wurtzite-derived Zn₃WN₄ by r2SCAN, averaged at 300 K => average hole effective mass 1.55 m_0
rock-salt nickelous oxide by PBE => maximum on-site magnetic moment 1.37 Bohr magnetons, volume magnetization μ0M 0.00 T, energy gain of the FM state over the most stable alternative spin configuration -263.2 meV per magnetic atom [measured: ordered moment = 1.9 μB (rhombohedrally distorted rocksalt, antiferromagnetic, for Ni, 7.7 K, neutron powder diffraction)]
Tl4Te3 (I-43d) by a learned potential, quasi-harmonic to first order, on a structure that the potential relaxed and DFT didn't => αL (directional avg., 300 K, ML potential) 32.9 10⁻⁶/K, MLIP-predicted mode-averaged Gruneisen parameter at T = 300 K 2.76, thermal pressure coefficient αK_T at 300 K (MLIP) 3.67 MPa/K, lattice thermal expansion coefficient (1/a)(da/dT) at 300 K with an ML potential 32.9 10⁻⁶/K, MLIP-predicted axial thermal expansion coefficient αb at 300 K 32.9 10⁻⁶/K, MLIP-predicted c-axis CTE at 300 K 32.9 10⁻⁶/K
NiRuO3(OH) (Cc) by r2SCAN => net spin moment 0.00 μB/atom
Sc2Si2O7 (C2/m), on the lattice of Y2Si2O7 by PBEsol => average nearest-neighbor distance ⟨dNN⟩ 1.760 Å, mean distance between the scandium site and the 6 closest atoms 2.224 Å
CsCu₂S₂ (I4/mmm, no. 139) by r2SCAN+rVV10, for the best-conducting or the mean polarisation => ħω_p of the lowest plasmon (most conductive polarisation or polarisation average) 1.29 eV
HfScN₂ (P4/mmm, no. 123) by PET-OMAD-S (machine-learned potential) => B0 226 GPa
SrCu₂GeSe₄ (Ama2, no. 40) by HSE06 => calculated band gap Eg 1.70 eV
ZrTi3N2 (Amm2) by PET-OMat-S (machine-learned potential) (remark: without LO-TO splitting) => highest optical phonon frequency at Γ 567 1/cm
In₃As₂Sb (I4̄m2, no. 119) by PBE0 (remark: doubtful: the run may have ended in a false, metastable or unconverged electronic or spin state) => calculated smallest direct gap 0.261 eV
NaCu₂VO₄ (I4̄2m, no. 121) by HSE06 => calculated smallest direct band-gap energy Eg,dir 2.18 eV
KCuMnSe₂ (Cccm, no. 66) by r2SCAN => maximum on-site magnetic moment 4.04 Bohr magnetons, volume magnetization μ0M 0.00 T, energy gain of the FM state over the most stable alternative spin configuration -251 meV per magnetic atom
WBeB (P6̄m2, no. 187) by r2SCAN => density 12.21 g/cm3, cohesive energy per atom 6.27 eV per atom, density of states at the Fermi energy 0.251 per eV per atom
VCoGe (Pnma, no. 62) by r2SCAN => density 7.81 g/cm3, cohesive energy per atom 4.70 eV per atom
TlLaCd₃Se₅ (P3m1, no. 156) by r2SCAN+rVV10 => density 6.00 g/cm3, ΔE vs. competing phases 17 meV per atom, cohesive energy per atom 3.48 eV per atom
RbMnS₂ (C2/c, no. 15) by r2SCAN+rVV10 (remark: or more) => largest principal effective mass of holes 50 m_0
NbB3 (P6/mmm) by r2SCAN => modulus of rigidity 196 GPa, Young's modulus of elasticity 464 GPa
Ni₃Bi₅S₂ (P3̄m1, no. 164) by r2SCAN => V/N 22.3 A^3/atom
GaAlO₃ (Cm, no. 8), external pressure of 3 GPa by PBEsol+D3(BJ) => calculated band gap Eg 3.27 eV [measured: GaAlO3 (alloy, R-3c): band gap = 6.45 eV (film, XPS energy-loss onset)]
WMo2 (I4/mmm) by EAM (force field) => V/N 15.8 A^3/atom
ThSi₂As₄ (Cccm, no. 66) by HSE06 => calculated smallest direct band-gap energy Eg,dir 0.74 eV
B2 CoAl (Pm-3m), -0.8% biaxial strain in the (001) plane by r2SCAN => D(E) averaged from about 0.2 eV below to about 0.2 eV above EF 0.358 states/eV per atom, ⟨vF⟩ 3.261 10⁵ m/s, ħω_p (directional average) 3.842 eV, intraband plasma energy for polarisation parallel to the basal plane 3.792 eV, unscreened plasma frequency along c 3.942 eV, direction-averaged ρλ 19.47 10⁻¹⁶ Ω m²
Cu₇Sn (Fm3̄m, no. 225) by r2SCAN => enthalpy of formation 0.06 eV per atom
In₂AlN₃ (P3̄m1, no. 164), -2.4% [0001] uniaxial strain by revPBE => hole conductivity effective mass (directional harmonic mean) 0.675 m_0
La₂CoGaO₆ (R3̄, no. 148) by r2SCAN+U => net spin moment 0.00 μB/atom
HfTa₂CN₂ (P3m1, no. 156) by PET-MAD-S 1.6 (machine-learned potential) => minimum optical phonon frequency ω_min at the Γ point (imaginary modes negative) 94.11 1/cm
GaBSb2 (P-4m2) by PET-OMAD-S (machine-learned potential) => Voigt–Reuss–Hill shear modulus 38.17 GPa, aggregate Young's modulus Y (VRH) 96.72 GPa, elastic stiffness constant C11 125.2 GPa, elastic stiffness constant C12 28.56 GPa, elastic stiffness constant C13 50.79 GPa, elastic stiffness constant C33 113.1 GPa
GaAlN2 (P4/mmm), -2% uniaxial strain along [001] by r2SCAN (remark: without LO-TO splitting) => highest optical phonon frequency at Γ 719 1/cm
BaZnSb2 (I4/mmm) by r2SCAN => planar-surface αs 54 %, plasmonic FOM (−Re ε/Im ε) at 633 nm 0.00, R(633 nm) 27 %, daylight transmittance at a film thickness of 10 nm 51 %, absolute reflectance anisotropy between polarizations at 633 nm 13 points
CsK₃B₁₂H₃₂ (Pmm2, no. 25) by r2SCAN => enthalpy of formation -0.26 eV per atom
Sc₂In (P6₃/mmc, no. 194) by r2SCAN (remark: without LO-TO splitting) => highest optical phonon frequency at Γ 233 1/cm
CdICl (P3m1, no. 156) by r2SCAN+rVV10 => enthalpy of formation -1.03 eV per atom